Computed values

With DFT-LDA, we obtain for In2La6NO (Fm-3m) a density of states within about 0.4 eV of the Fermi energy of 0.611 states/eV per atom.

Calculations on the point defect V_Te in Al2CuAgTe4 (I-4) with r2SCAN+rVV10 with HSE06 band edges yield a ZPL (h⁺ capture at q = -1) of 1.24 eV, a lattice relaxation energy for hole capture by the -1 charge state of 0.21 eV, an average phonon energy for hole capture in charge state -1 of 24 meV, a lower bound on the Huang–Rhys factor S for hole capture in charge state -1 of 9.0, a classical nonradiative hole-trapping barrier (defect charge -1 before capture) of 1.24 eV and an E_em (radiative h⁺ capture, initial charge -1) of 1.03 eV.

Calculations on PdSiTe4 (C2/m) with r2SCAN+rVV10 yield an ε_2 at 0.5 eV excluding the intraband (Drude) term of 16, an ε_2 at 0.75 eV excluding the intraband (Drude) term of 21, an ε_2 at 1 eV excluding the intraband (Drude) term of 33, an ε_2 at 1.25 eV excluding the intraband (Drude) term of 37, an ε_2 at 1.5 eV excluding the intraband (Drude) term of 27 and an ε_2 at 2 eV excluding the intraband (Drude) term of 25.

Calculations on Pd6HfMg (P4/mmm) with r2SCAN meta-GGA yield a bare conduction-electron plasma energy E_p of 4.92 eV, a lowest unscreened intraband plasma energy over electric-field directions of 4.40 eV, an α_s (opaque sample) of 44 %, a luminous transmittance of a 10 nm thick film of 12 %, a width of the hyperbolic frequency range of 0.00 eV and a mean ε2 over 800–2500 nm (interband only, no Drude term) of 14.

With mBEEF, we obtain for Nb2LiNaS4 (P-3m1) an effective mass of electrons of 0.64 m_0.

Calculations on IrTi3S6 (R-3) with r2SCAN meta-GGA yield an Ir–S nearest-neighbor distance of 2.40 Å and a Ti–S nearest-neighbor distance of 2.41 Å.

Calculations on Ag2SiAs2 (I-42d) with r2SCAN meta-GGA yield an electron DOS effective mass of 0.39 m_0, an effective density of states at the conduction band edge at 300 K of 6.1e+18 cm⁻³, an energy of the next conduction band above the lowest one of 0.05 eV, an effective mass of a hole (m*_h) of 0.14 m_0, a density-of-states mass m_d* for holes of 0.18 m_0 and a N_v at 300 K of 2e+18 cm⁻³.

With PET-MAD-S 1.6+D3(BJ) (machine-learned potential), we obtain for a two-dimensional crystal of InSbSTe2 (Pm) (2-layer stack) a cleavage energy E_cl of 0.40 J/m².

With r2SCAN+rVV10, we obtain for FrLuPo2 (R-3m) a Lu–Po nearest-neighbor distance of 3.13 Å and a Fr–Po nearest-neighbor distance of 3.89 Å.

With MACE-MPA-0 (machine-learned potential), we obtain for Bi2CuAuO2Se2 (P-4m2) a formation enthalpy of -0.66 eV atom⁻¹.

Calculations on InAu11Y (C2/m) with r2SCAN meta-GGA yield a density of states at the Fermi level of 0.32 per eV per atom.

With r2SCAN meta-GGA, we obtain for AlNi7Sb2As2 (I4/mmm) a width of the hyperbolic frequency range of 0.00 eV and a mean ε2 over 800–2500 nm (interband only, no Drude term) of 50.

With GW (G0W0 from r2SCAN), we obtain for chalcopyrite CdSiAs2 a calculated band gap of 1.49 eV. In experiments on CdSiAs2 (I-42d), the band gap is 1.55 eV.

With r2SCAN meta-GGA, we obtain for a chemically disordered alloy of Sn0.933Si0.067 (Fd-3m) an average volume per atom of 34.1 A^3/atom.

Calculations on the interface of PbSn0.25Ti0.75O3 with PbTiO3, coherently strained to (001)-oriented PbTiO3 with a dielectric-dependent hybrid + spin-orbit coupling yield a VBM of the first layer relative to the second layer of -0.162 eV, a calculated band gap of the first layer of 2.584 eV and a calculated band gap of the second layer of 2.467 eV.

Calculations on F on O's site in ScOCl (Pmmn) with r2SCAN+rVV10 with HSE06 band edges (remark: further charges may be stable) yield an E(1+/0) - E_VBM of 4.78 eV and an E_CBM - E(1+/0) of 1.22 eV.

Calculations on Rh5Ca2Si4 (Fmmm) with r2SCAN meta-GGA yield an average volume per atom of 17.0 A^3/atom.

With r2SCAN meta-GGA, we obtain for P on Si's site next to a vacancy of Ge in zinc-blende SiGe (F-43m) (an ordered alloy) (remark: P_Si–v_Ge(-1) can rearrange into a lower defect; P_Si–v_Ge(-2) can rearrange into a lower defect) an E(1−/2−) - E_VBM of 0.81 eV.

Calculations on C9H12O8Zn (P-1) with r2SCAN+rVV10 yield a valence-band separation E_v1 − E_v2 of 0.50 eV.

With r2SCAN+rVV10, we obtain for monolayer PdSe2 on Ti(10-10) (remark: the sheet didn't stay whole) an unrelaxed W_sep of 6.23 J/m², a sheet-to-surface distance of 1.17 Å, a WF of the contact of 4.06 eV and a vacuum level shift on adding the 2D layer of 1.17 eV.

With r2SCAN+U, we obtain for FeMnSbO6 (P42nm) a first-order pressure coefficient of the electronic gap of 34.0 meV/GPa, a calculated band gap volume deformation potential of -7.36 eV, a calculated direct-gap volume deformation potential a_V of -6.50 eV, a d ln M/d ln V of 0.25 and a bulk modulus (K) of 216 GPa.

With r2SCAN with HSE06's shift, we obtain for melt-quenched amorphous HfAlSiOx (Hf:Al:Si = 39:34:27) (remark: a learned potential made the glass) a calculated Tauc gap of 5.896 eV and a n (λ = 633 nm) of 1.794.

With r2SCAN meta-GGA, we obtain for Al2Pd4HfY (P-6m2) a bulk modulus B_0 of 133 GPa.

With r2SCAN meta-GGA, we obtain for Ca2SiB2O7 (P-421m) (at 300 K) a κ_L,a of 10 W/(m K), a κ_L along b of 10 W/(m K) and a lattice part of the thermal conductivity along c of 8.6 W/(m K).